Simulation summary

CaAg<sub>2</sub>GeSe<sub>4</sub> (Pmn2<sub>1</sub>, orthorhombic); HSE06 hybrid DFT; computed E<sub>g</sub> (direct) 1.89 eV; computed band gap with SOC 1.86 eV
SrHf(BO3)2 (R-3); HSE06 hybrid DFT; computed E<sub>g</sub> (direct) 7.18 eV
Cs5AsP4S12 (P42/m); HSE06 hybrid DFT; computed E<sub>g</sub> (direct) 3.14 eV; computed band gap with SOC 3.05 eV
wurtzite-stannite Cu<sub>2</sub>CdGeS<sub>4</sub> (Pmn2<sub>1</sub>, orthorhombic); HSE06 hybrid DFT; computed E<sub>g</sub> (direct) 1.72 eV; vs lab value: band gap 2.05 eV (orthorhombic wurtzite-like, quoted from earlier experiment)
Ag2Ge3Br8 (C2/m); HSE06 hybrid DFT; computed E<sub>g</sub> (direct) 2.96 eV; computed band gap with SOC 2.75 eV
cubic La<sub>2</sub>O<sub>3</sub> (Ia-3, cubic); HSE06 hybrid DFT; computed E<sub>g</sub> (direct) 5.12 eV; computed band gap with SOC 4.93 eV; density 5.93 g/cm3; signed distance to the hull of all other phases (positive above) -484 meV per atom; vs lab value: density 5.898 g/cm³ (cubic); La2O3 (C-form, Ia-3): optical gap 5.6 eV (film, onset of strong absorption, UV absorption edge)
Na2Ho2B2TeO10 (P21/c); HSE06 hybrid DFT (remark: 4f levels left out); computed E<sub>g</sub> (direct) 5.08 eV; computed band gap with SOC 5.03 eV; computed smallest direct gap including spin–orbit coupling (SOC) 5.08 eV
In<sub>3</sub>GaS<sub>4</sub> (Pm, monoclinic); HSE06 hybrid DFT; computed E<sub>g</sub> (direct) 2.57 eV
LiAgF2 (R-3m); HSE06 hybrid DFT; computed E<sub>g</sub> (direct) 5.02 eV
CsTh<sub>2</sub>I<sub>5</sub> (Pbcm, orthorhombic); HSE06 hybrid DFT; computed E<sub>g</sub> (direct) 0.63 eV
NaVMo<sub>2</sub>Se<sub>6</sub> (P6<sub>3</sub>/mcm, hexagonal); HSE06 hybrid DFT; computed E<sub>g</sub> (direct) 1.41 eV
KV(HPO<sub>3</sub>)<sub>2</sub> (Cmc2<sub>1</sub>, orthorhombic); HSE06 hybrid DFT; computed E<sub>g</sub> (direct) 2.95 eV
CdS (P63mc); HSE06 hybrid DFT; computed E<sub>g</sub> (direct) 2.18 eV; computed band gap with SOC 2.17 eV; vs lab value: CdS (phase not stated): band gap 2.47 eV (hexagonal, 6mm symmetry); CdS (sphalerite, F-43m): band gap 2.4 eV
Ca<sub>3</sub>Fe<sub>2</sub>N<sub>4</sub> (Imm2, orthorhombic); r2SCAN meta-GGA; computed E<sub>g</sub> (direct) 0.87 eV
K<sub>2</sub>Er<sub>2</sub>PaS<sub>6</sub> (C2/m, monoclinic); HSE06 hybrid DFT (remark: 4f levels left out); computed E<sub>g</sub> (direct) 1.98 eV
Tl<sub>3</sub>Y<sub>2</sub>PuS<sub>6</sub> (C2/m, monoclinic); HSE06 hybrid DFT; computed E<sub>g</sub> (direct) 2.31 eV
C6H24F6N2O2Sn (C2/m); HSE06 hybrid DFT; computed E<sub>g</sub> (direct) 7.18 eV; computed band gap with SOC 7.18 eV; computed smallest direct gap including spin–orbit coupling (SOC) 7.18 eV
Na<sub>2</sub>LiRhH<sub>6</sub> (P-3m1, trigonal); r2SCAN meta-GGA; computed E<sub>g</sub> (direct) 3.44 eV
C<sub>10</sub>H<sub>11</sub>N<sub>3</sub>O<sub>2</sub> (P-1, triclinic); HSE06 hybrid DFT; computed E<sub>g</sub> (direct) 2.24 eV; computed band gap with SOC 2.03 eV
KAgZrSeS2 (P21/m); HSE06 hybrid DFT; computed E<sub>g</sub> (direct) 1.17 eV; computed band gap with SOC 1.09 eV
Rb<sub>2</sub>NiOs<sub>3</sub>O<sub>12</sub> (C2, monoclinic); HSE06 hybrid DFT; computed E<sub>g</sub> (direct) 0.70 eV
K<sub>4</sub>Cu<sub>4</sub>OCl<sub>10</sub> (C2/c, monoclinic); HSE06 hybrid DFT; computed E<sub>g</sub> (direct) 3.04 eV
BaCdTe2 (P21/c); HSE06 hybrid DFT; computed E<sub>g</sub> (direct) 2.26 eV; density 5.20 g/cm3; signed distance to the hull of all other phases (positive above) 66 meV per atom
BiMnSe2Br (Pnma); HSE06 hybrid DFT; computed E<sub>g</sub> (direct) 2.45 eV; computed band gap with SOC 1.60 eV
C<sub>10</sub>H<sub>16</sub>ClN (P2<sub>1</sub>, monoclinic); HSE06 hybrid DFT; computed E<sub>g</sub> (direct) 5.43 eV; computed band gap with SOC 5.43 eV
NaMgNiAtO6 (P312); HSE06 hybrid DFT; computed E<sub>g</sub> (direct) 2.30 eV; computed band gap with SOC 2.29 eV
Cs<sub>5</sub>Br<sub>4</sub>Cl (I4/mmm, tetragonal); HSE06 hybrid DFT; computed E<sub>g</sub> (direct) 5.59 eV; computed band gap with SOC 5.39 eV; computed smallest direct gap including spin–orbit coupling (SOC) 5.39 eV
RbSnS<sub>4</sub> (P2<sub>1</sub>/c, monoclinic); HSE06 hybrid DFT; computed E<sub>g</sub> (direct) 2.42 eV; computed band gap with SOC 2.37 eV; computed smallest direct gap including spin–orbit coupling (SOC) 2.42 eV; vs lab value: RbSnS4 (phase not stated): band gap 2.16 eV
CaSn<sub>5</sub>O<sub>11</sub> (Cmcm, orthorhombic); HSE06 hybrid DFT; computed E<sub>g</sub> (direct) 2.76 eV; computed band gap with SOC 2.29 eV
ZnTiNb<sub>2</sub>O<sub>8</sub> (C2/c, monoclinic); HSE06 hybrid DFT; computed E<sub>g</sub> (direct) 4.60 eV
K2Sn(AsO4)2 (P-3); r2SCAN meta-GGA; computed E<sub>g</sub> (direct) 3.93 eV; computed band gap with SOC 3.88 eV
Na<sub>3</sub>Sc<sub>3</sub>TeS<sub>8</sub> (R-3m, rhombohedral); r2SCAN meta-GGA; computed E<sub>g</sub> (direct) 2.11 eV; computed band gap with SOC 1.89 eV